C5H7 (P21/c, 48 atoms per cell, 178 K, diffraction) | lab-measured | cell volume 453.8 Å³, or 9.45 Å³ per atom
Sb2Au (Pa-3, 12 atoms per cell, diffraction) | lab-measured | cell volume 295.2 Å³, or 24.60 Å³ per atom
H5C5NO (P41212, 48 atoms per cell, 295 K, diffraction) | lab-measured | cell volume 403.1 Å³, or 8.40 Å³ per atom
RbF (cF8, Fm-3m, Z = 4) | lab-measured | cell volume 179.4 Å³, or 22.43 Å³ per atom
Na2TiSi4O11 (I4/m, 72 atoms per cell, diffraction) | lab-measured | cell volume 914.5 Å³, or 12.70 Å³ per atom
BaHBr (P4/nmm, 6 atoms per cell, diffraction) | lab-measured | cell volume 154.7 Å³, or 25.79 Å³ per atom
ZrO2 (fluorite, Fm-3m, 12 atoms per cell, 298 K) | lab-measured | cell volume 131.9 Å³, or 10.99 Å³ per atom
GdTa7O19 (P-6c2, Z = 2, 293 K, powder XRD) | lab-measured | cell volume 664.8 Å³, or 12.31 Å³ per atom
Li2Si2O5 (Ccc2, Z = 4, 293 K, diffraction) | lab-measured | cell volume 404.2 Å³, or 11.23 Å³ per atom
C10H6BrN3S (P-1, Z = 2, 293 K, diffraction) | lab-measured | cell volume 522.7 Å³, or 12.44 Å³ per atom
Ba2Zn2Fe12O22 (Y-type hexaferrite, R-3m, 114 atoms per cell, hexagonal axes) | lab-measured | cell volume 1302 Å³, or 11.43 Å³ per atom
Sr6Mg23 (Fm-3m, 116 atoms per cell, diffraction) | lab-measured | cell volume 3317 Å³, or 28.60 Å³ per atom
NbO2 (low-temperature tetragonal, I41/a, 96 atoms per cell, 298 K) | lab-measured | cell volume 1124 Å³, or 11.71 Å³ per atom
Au2Er (CaC2 type, I4/mmm, 6 atoms per cell) | lab-measured | cell volume 120 Å³, or 20.00 Å³ per atom
MnCr2O4 (Fd-3m, Z = 8, diffraction) | lab-measured | cell volume 600.6 Å³, or 10.72 Å³ per atom
Mn2Sb (P4/nmm, 6 atoms per cell, 295 K, powder X-ray diffraction) | lab-measured | cell volume 108.8 Å³, or 18.13 Å³ per atom
KMo3O9 (C2/m, 52 atoms per cell, diffraction) | lab-measured | cell volume 706.6 Å³, or 13.59 Å³ per atom
Tb3InN (Pm-3m, Z = 1, diffraction) | lab-measured | cell volume 111.5 Å³, or 22.29 Å³ per atom
RhF3 (VF3 type, R-3c, hexagonal axes, Z = 6) | lab-measured | cell volume 279.4 Å³, or 11.64 Å³ per atom
AgO (P21/c, 8 atoms per cell, diffraction) | lab-measured | cell volume 106 Å³, or 13.25 Å³ per atom
TbMg (Pm-3m, 2 atoms per cell, diffraction) | lab-measured | cell volume 53.92 Å³, or 26.96 Å³ per atom
Fe4C (P-43m, Z = 1) | lab-measured | cell volume 58.32 Å³, or 11.66 Å³ per atom
PuPd3 (AuCu3 type, Pm-3m, Z = 1) | lab-measured | cell volume 69.02 Å³, or 17.26 Å³ per atom
TbGa (Cmcm, Z = 4, diffraction) | lab-measured | cell volume 193 Å³, or 24.13 Å³ per atom